DFT results

With DFT (PBEsol), we obtain for beta-gallium(III) nitride (GaN) a directionally averaged linear coefficient of thermal expansion (CTE) at 300 K of 3.865 ppm/K, a Grüneisen parameter at 300 K of 0.842, a constant-pressure heat capacity at 300 K of 35.60 J/(mol K) and an absolute entropy at 298.15 K of 32.90 J/(mol K). In experiments on GaN (P63mc), the standard entropy is 36.5 J/(mol K) (powder, 298 K, heat-capacity calorimetry). In experiments on GaN (hexagonal, P63mc), the linear thermal expansion coefficient is 5.59 10⁻⁶/K (used for in-plane mismatch). In experiments on GaN (wurtzite, P63mc), the heat capacity is 36.8 J/(mol K) (300 K).

With PET-OMAD-S (machine-learned potential), we obtain for BiLi9Sb2 (Immm) a directionally averaged linear coefficient of thermal expansion (CTE) at 300 K of 37.40 ppm/K, a Grüneisen parameter at 300 K of 1.664, a constant-pressure heat capacity at 300 K of 280.1 J/(mol K) and an absolute entropy at 298.15 K of 345.5 J/(mol K).

Calculations on body-centered cubic strontium (Sr) with DFT (PBEsol) yield a directionally averaged linear coefficient of thermal expansion (CTE) at 300 K of 26.42 ppm/K, a Grüneisen parameter at 300 K of 1.229, a constant-pressure heat capacity at 300 K of 26.30 J/(mol K) and an absolute entropy at 298.15 K of 54.80 J/(mol K). In experiments on Sr (Fm-3m), the Grüneisen parameter is 0.93 and the standard entropy is 54.39 J/(mol K) (298 K). In experiments on Sr (fcc, Fm-3m), the linear thermal expansion coefficient is 22.5 10⁻⁶/K (293 K). In experiments on Sr (α, Fm-3m), the heat capacity is 26.4 J/(mol K) (300 K).

With PET-OMAD-S (machine-learned potential), we obtain for half-Heusler TiRhSb (F-43m) a directionally averaged linear coefficient of thermal expansion (CTE) at 300 K of 8.773 ppm/K, a Grüneisen parameter at 300 K of 1.762, a constant-pressure heat capacity at 300 K of 70.89 J/(mol K) and an absolute entropy at 298.15 K of 93.69 J/(mol K).